[experimental] Sn2Rh (CuAl2 type, I4/mcm, 12 atoms per cell): unit cell volume = 232.4 Å³, or 19.37 Å³ per atom
[experimental] CoCr2O4 (spinel, Fd-3m, Z = 8, powder, formed by hydrogen reduction of Co-rich spinel, X-ray diffraction): unit cell volume = 578 Å³, or 10.32 Å³ per atom
[experimental] Na2TiZn2GeO7 (Pbca, 104 atoms per cell, diffraction): unit cell volume = 1265 Å³, or 12.16 Å³ per atom
[experimental] InP (F-43m, 8 atoms per cell, 298 K): unit cell volume = 202.1 Å³, or 25.27 Å³ per atom
[experimental] SiSe2 (Ibam, Z = 4, diffraction): unit cell volume = 339.3 Å³, or 28.28 Å³ per atom
[experimental] Bi12GeO20 (I23, 66 atoms per cell): unit cell volume = 1044 Å³, or 15.82 Å³ per atom
[experimental] LuFe4Cu3O12 (Pn-3, Z = 2, 100 K, diffraction): unit cell volume = 386.8 Å³, or 9.67 Å³ per atom
[experimental] YCuW2O8 (P2/c, Z = 2, diffraction): unit cell volume = 293 Å³, or 12.21 Å³ per atom